Computed values

vdW-DF2 predicts that intermetallic Li₂AgSn (F-43m, #216) (remark: without LO-TO splitting) has a top zone-centre optical mode of 268 cm-1.
DFT-PBEsol gives LiLa₂AuO₂Te₂ (P-4m2, #115) (remark: without LO-TO splitting) a top zone-centre optical mode of 402 cm-1.
PET-MAD-S 1.6 (machine-learned potential) predicts that intermetallic CaMgGa₃ (I-4m2, #119) (using the CaZnGa₃ cell parameters) (remark: without LO-TO splitting) has a top zone-centre optical mode of 295 cm-1.
DFT-r2SCAN predicts that KLuTe₄ (potassium lutetium telluride) (P4/nbm, #125) (remark: without LO-TO splitting) has a top zone-centre optical mode of 179 cm-1.
PET-OMat-S (machine-learned potential) predicts that SrCo₂As₂ (strontium cobalt arsenide) (I4/mmm, #139) (remark: without LO-TO splitting) has a top zone-centre optical mode of 268 cm-1.
DFT-r2SCAN gives intermetallic RhSn₂ (Fm-3m, #225) (biaxially strained by +2% in the (001) plane) (remark: without LO-TO splitting) a top zone-centre optical mode of 153 cm-1.
DFT-r2SCAN gives LaYF₆ (lanthanum yttrium fluoride) (P4₂/m, #84) (remark: without LO-TO splitting) a top zone-centre optical mode of 528 cm-1.
PET-MAD-S 1.6 (machine-learned potential) gives intermetallic Pd₅Al₃ (Cmmm, #65) (remark: without LO-TO splitting) a top zone-centre optical mode of 355 cm-1.
PET-OMat-S (machine-learned potential) predicts that Lu3InN2 (P63/mmc) (remark: without LO-TO splitting) has a top zone-centre optical mode of 477 cm-1.
r2SCAN+rVV10 gives CuRuO₄ (copper ruthenium oxide) (I4₁/a, #88) (remark: has imaginary modes; without LO-TO splitting) a top zone-centre optical mode of 802 cm-1.
DFT-PBEsol predicts that ordered Ta₀.₅Nb₂.₅In (I4/mmm, #139) (remark: without LO-TO splitting) has a top zone-centre optical mode of 236 cm-1.
In the lab, Nb2O5 (H, P2/m) shows a highest zone-centre phonon of 995 cm⁻¹ (298 K). r2SCAN+rVV10 gives Nb₂O₅ (niobium(V) oxide) (P2₁/m, #11) (remark: without LO-TO splitting) a top zone-centre optical mode of 980 cm-1.
DFT-PBEsol predicts that HgZn₄SeTe₄ (Cm, #8) (biaxially strained by +1.5% in the (001) plane) (remark: without LO-TO splitting) has a top zone-centre optical mode of 204 cm-1.
rVV10 gives C₇H₅I₂NO₂ (P-1, #2) (remark: without LO-TO splitting) a top zone-centre optical mode of 3402 cm-1.
N12 gives Na₂MgSiSe₄ (I-42m, #121) (remark: without LO-TO splitting) a top zone-centre optical mode of 419 cm-1.
DFT-HSE06 predicts that BaBi₂Al₂O₇ (barium bismuth aluminum oxide) (R32, #155) (biaxially strained by +0.75% in the (0001) plane) (remark: without LO-TO splitting) has a top zone-centre optical mode of 941 cm-1.
DFT-HSE06 predicts that Zr4CN (Cmmm) (+2% biaxial strain in the (010) plane) (remark: without LO-TO splitting) has a top zone-centre optical mode of 603 cm-1.
GFN1-xTB (tight binding) gives In₄P₂AsSb (P3m1, #156) (under 4 GPa pressure) (remark: without LO-TO splitting) a top zone-centre optical mode of 370 cm-1.
optPBE-vdW gives KHI₂ (R-3m, #166) (remark: without LO-TO splitting) a top zone-centre optical mode of 711 cm-1.
PET-OMAD-S (machine-learned potential) gives intermetallic PdGa₂ (Fm-3m, #225) (remark: without LO-TO splitting) a top zone-centre optical mode of 181 cm-1.
DFT-PBEsol gives CuC₄N₆ (P4₂/mnm, #136) (remark: without LO-TO splitting) a top zone-centre optical mode of 2335 cm-1.
Experimentally, unstrained SrO (Fm-3m) has a highest zone-centre phonon of 227 cm⁻¹ (infrared dielectric response). DFT-r2SCAN gives rock-salt strontium oxide (Fm-3m, #225) (biaxially strained by -2.4% in the (110) plane) (remark: without LO-TO splitting) a top zone-centre optical mode of 271 cm-1.
DFT (LDA) gives α-VIr (Cmmm, #65) (remark: without LO-TO splitting) a top zone-centre optical mode of 342 cm-1.
DFT-PBEsol predicts that Cs4Na2Li2TeSe3 (Fmm2) (at 1.5 GPa) (remark: without LO-TO splitting) has a top zone-centre optical mode of 306 cm-1.